CaYSb in I4/mmm by r2SCAN+rVV10 -> E above hull 78 meV/atom, energy of cohesion 4.07 eV per atom, total density of states (TDOS) at E$_{F}$ 0.54 per eV per atom, Sommerfeld constant without mass enhancement 3.84 mJ/(mol K²), crystallographic density D$_{x}$ 4.85 g/cm^3, formation energy per atom including spin-orbit coupling -0.956 eV per atom
Cs$_{2}$MgPd$_{3}$F$_{12}$ in R$\bar{3}$m by DFT-r2SCAN -> E above hull 31 meV/atom, energy of cohesion 3.70 eV per atom, total density of states (TDOS) at E$_{F}$ 0.06 per eV per atom, Sommerfeld constant without mass enhancement 2.7 mJ/(mol K²), crystallographic density D$_{x}$ 4.60 g/cm^3
Ba$_{5}$Al$_{5}$P in P$\bar{6}$m2 by DFT-r2SCAN -> E above hull 40 meV/atom, energy of cohesion 3.34 eV per atom, total density of states (TDOS) at E$_{F}$ 0.20 per eV per atom, Sommerfeld constant without mass enhancement 5.3 mJ/(mol K²), crystallographic density D$_{x}$ 4.20 g/cm^3
titanium copper tin carbide (Ti4CuSnC2) in P-6m2 by DFT-r2SCAN -> E above hull 90 meV/atom, energy of cohesion 5.76 eV per atom, total density of states (TDOS) at E$_{F}$ 0.57 per eV per atom, Sommerfeld constant without mass enhancement 10.80 mJ/(mol K²), crystallographic density D$_{x}$ 5.94 g/cm^3, formation energy per atom including spin-orbit coupling -0.622 eV per atom
Sr$_{2}$Ir$_{4}$AlGe$_{3}$ in P$\bar{4}$m2 by DFT-r2SCAN -> E above hull 57 meV/atom, energy of cohesion 5.45 eV per atom, total density of states (TDOS) at E$_{F}$ 0.38 per eV per atom, Sommerfeld constant without mass enhancement 9.1 mJ/(mol K²), crystallographic density D$_{x}$ 10.54 g/cm^3, formation energy per atom including spin-orbit coupling -0.697 eV per atom
MnCo$_{3}$B$_{4}$ in Pm by DFT-r2SCAN -> E above hull 56 meV/atom, energy of cohesion 5.55 eV per atom, total density of states (TDOS) at E$_{F}$ 0.44 per eV per atom, Sommerfeld constant without mass enhancement 8.32 mJ/(mol K²), crystallographic density D$_{x}$ 7.30 g/cm^3
BaAg$_{2}$Al$_{6}$ in P4/mmm by DFT-r2SCAN -> E above hull 76 meV/atom, energy of cohesion 3.38 eV per atom, total density of states (TDOS) at E$_{F}$ 0.29 per eV per atom, Sommerfeld constant without mass enhancement 6.21 mJ/(mol K²), crystallographic density D$_{x}$ 4.64 g/cm^3
ZrVMn in Imma by DFT-r2SCAN -> E above hull 0.0 meV/atom, energy of cohesion 4.69 eV per atom, total density of states (TDOS) at E$_{F}$ 0.49 per eV per atom, Sommerfeld constant without mass enhancement 3.48 mJ/(mol K²), crystallographic density D$_{x}$ 6.57 g/cm^3
HfRe$_{2}$ in P6$_{3}$/mmc by DFT-r2SCAN -> E above hull 0.0 meV/atom, energy of cohesion 7.59 eV per atom, total density of states (TDOS) at E$_{F}$ 0.67 per eV per atom, Sommerfeld constant without mass enhancement 4.74 mJ/(mol K²), crystallographic density D$_{x}$ 17.83 g/cm^3, formation energy per atom including spin-orbit coupling -0.462 eV per atom [experimental value: Sommerfeld coefficient 11.04 mJ/(mol K²)]
Sc$_{6}$MgMn$_{2}$ in Immm by DFT-r2SCAN -> E above hull 72 meV/atom, energy of cohesion 3.58 eV per atom, total density of states (TDOS) at E$_{F}$ 0.96 per eV per atom, Sommerfeld constant without mass enhancement 20.34 mJ/(mol K²), crystallographic density D$_{x}$ 3.33 g/cm^3
CaAl$_{2}$Ge$_{2}$ in P6$_{3}$/mmc by DFT-r2SCAN -> E above hull 41 meV/atom, energy of cohesion 3.85 eV per atom, total density of states (TDOS) at E$_{F}$ 0.11 per eV per atom, Sommerfeld constant without mass enhancement 1.25 mJ/(mol K²), crystallographic density D$_{x}$ 3.67 g/cm^3
SrMg$_{2}$Ge in P4/nmm by DFT-r2SCAN -> E above hull 79 meV/atom, energy of cohesion 2.67 eV per atom, total density of states (TDOS) at E$_{F}$ 0.14 per eV per atom, Sommerfeld constant without mass enhancement 1.36 mJ/(mol K²), crystallographic density D$_{x}$ 3.29 g/cm^3
Y$_{3}$Sc in P$\bar{6}$m2 by DFT-r2SCAN -> E above hull 40 meV/atom, energy of cohesion 4.06 eV per atom, total density of states (TDOS) at E$_{F}$ 0.79 per eV per atom, Sommerfeld constant without mass enhancement 7.48 mJ/(mol K²), crystallographic density D$_{x}$ 4.10 g/cm^3
MnCu$_{3}$Au$_{12}$ in P4/mmm by DFT-r2SCAN -> E above hull 24 meV/atom, energy of cohesion 3.56 eV per atom, total density of states (TDOS) at E$_{F}$ 0.30 per eV per atom, Sommerfeld constant without mass enhancement 11.4 mJ/(mol K²), crystallographic density D$_{x}$ 16.56 g/cm^3, formation energy per atom including spin-orbit coupling -0.077 eV per atom
BaRh3P2 in C2/m by DFT-r2SCAN -> E above hull 58 meV/atom, energy of cohesion 5.12 eV per atom, total density of states (TDOS) at E$_{F}$ 0.49 per eV per atom, Sommerfeld constant without mass enhancement 6.90 mJ/(mol K²), crystallographic density D$_{x}$ 7.53 g/cm^3
La$_{3}$Mn$_{2}$Ge$_{7}$ in Cmmm by DFT-r2SCAN -> E above hull 91 meV/atom, energy of cohesion 4.35 eV per atom, total density of states (TDOS) at E$_{F}$ 0.60 per eV per atom, Sommerfeld constant without mass enhancement 16.9 mJ/(mol K²), crystallographic density D$_{x}$ 6.69 g/cm^3
SrLa$_{3}$Co$_{8}$P$_{8}$ in P4/mmm by DFT-r2SCAN -> E above hull 2 meV/atom, energy of cohesion 4.89 eV per atom, total density of states (TDOS) at E$_{F}$ 0.54 per eV per atom, Sommerfeld constant without mass enhancement 25.6 mJ/(mol K²), crystallographic density D$_{x}$ 6.32 g/cm^3
Hf$_{4}$CoN$_{2}$ in Cmcm by DFT-r2SCAN -> E above hull 0.0 meV/atom, energy of cohesion 6.95 eV per atom, total density of states (TDOS) at E$_{F}$ 0.37 per eV per atom, Sommerfeld constant without mass enhancement 6.16 mJ/(mol K²), crystallographic density D$_{x}$ 13.2 g/cm^3, formation energy per atom including spin-orbit coupling -1.271 eV per atom
CaLaPd$_{4}$Ga$_{2}$ in P$\bar{6}$m2 by DFT-r2SCAN -> E above hull 46 meV/atom, energy of cohesion 4.32 eV per atom, total density of states (TDOS) at E$_{F}$ 0.47 per eV per atom, Sommerfeld constant without mass enhancement 8.88 mJ/(mol K²), crystallographic density D$_{x}$ 7.74 g/cm^3
Y$_{4}$BiSe$_{3}$ in Cmmm by r2SCAN+rVV10 -> E above hull 24 meV/atom, energy of cohesion 5.30 eV per atom, total density of states (TDOS) at E$_{F}$ 0.41 per eV per atom, Sommerfeld constant without mass enhancement 7.68 mJ/(mol K²), crystallographic density D$_{x}$ 6.53 g/cm^3, formation energy per atom including spin-orbit coupling -1.786 eV per atom
Ba2In15Bi2 in R-3m by DFT-r2SCAN -> E above hull 105 meV/atom, energy of cohesion 2.54 eV per atom, total density of states (TDOS) at E$_{F}$ 0.44 per eV per atom, Sommerfeld constant without mass enhancement 19.9 mJ/(mol K²), crystallographic density D$_{x}$ 7.21 g/cm^3, formation energy per atom including spin-orbit coupling -0.190 eV per atom
Sr$_{2}$ZnGa in Fm$\bar{3}$m by DFT-r2SCAN -> E above hull 63 meV/atom, energy of cohesion 2.27 eV per atom, total density of states (TDOS) at E$_{F}$ 0.77 per eV per atom, Sommerfeld constant without mass enhancement 7.24 mJ/(mol K²), crystallographic density D$_{x}$ 4.41 g/cm^3
Mo2NiPd6 in Fmmm by DFT-r2SCAN -> E above hull 37 meV/atom, energy of cohesion 4.55 eV per atom, total density of states (TDOS) at E$_{F}$ 0.83 per eV per atom, Sommerfeld constant without mass enhancement 17.55 mJ/(mol K²), crystallographic density D$_{x}$ 11.3 g/cm^3
Sc$_{2}$V$_{4}$Zn$_{3}$C$_{3}$ in C2/c by DFT-r2SCAN -> E above hull 0.0 meV/atom, energy of cohesion 5.07 eV per atom, total density of states (TDOS) at E$_{F}$ 0.53 per eV per atom, Sommerfeld constant without mass enhancement 15.0 mJ/(mol K²), crystallographic density D$_{x}$ 5.64 g/cm^3